Computed values

In the lab, unstrained MgTi2O5 (Cmcm) shows a band gap of 3.6 eV (298 K). Calculations on MgTi2O5 in #63 (constrained to the MgHf2O5 lattice) with HISS yield a theoretical smallest direct gap of 4.895 eV.
With r2SCANh, we obtain for HfSn2O6 in #162 a theoretical smallest direct gap of 4.608 eV.
With DD-r2SCANH, we obtain for InAl2N3 in #119 a theoretical smallest direct gap of 3.445 eV.
Experimentally, unstrained BaNb2O6 (C2221) has a band gap of 3.77 eV (powder, diffuse reflectance). With HISS+SOC, we obtain for BaNb2O6 in C2/m (-1.6% uniaxial strain along [001]) a theoretical smallest direct gap of 5.990 eV, an energy relative to the unstrained cell of 1.734 meV/atom and a uniaxial stress, positive in tension of -2.285 GPa.
Calculations on Cs2HfI6 in Fm-3m with GLLB-SC yield a theoretical smallest direct gap of 3.734 eV.
Calculations on RbHS in #160 (under 3 GPa) with DD-r2SCANH yield a theoretical smallest direct gap of 6.156 eV.
Calculations on LaSe2 in #14 with DFT-r2SCAN yield a theoretical smallest direct gap of 1.003 eV.
Calculations on LaTl5Te4(0 1 0) in #12 (9.2 Å thick film) with DFT-HSE06 yield a theoretical smallest direct gap of 1.700 eV.
With PBEsol+D3(BJ), we obtain for CdPbHg6Se8 in #6 (remark: doubtful: the gap is so narrow that the bands may be crossed or inverted) a theoretical smallest direct gap of 0.482 eV.
Calculations on the (010) surface of Hf3BSe3 in P21/m (3.6 Å film) with DFT-HSE06 yield a theoretical smallest direct gap of 0.151 eV.
With DFT-HSE06, we obtain for Sn4PbMgSe6 in #12 a theoretical smallest direct gap of 0.752 eV and a median energy of the optical transitions of 2.669 eV.
With sX-LDA, we obtain for InGa5P5Sb in #156 (-1.2% biaxial strain parallel to (0001)) a theoretical smallest direct gap of 0.332 eV, an energy relative to the unstrained cell of 4.004 meV/atom and a mean in-plane stress, positive in tension of -2.264 GPa.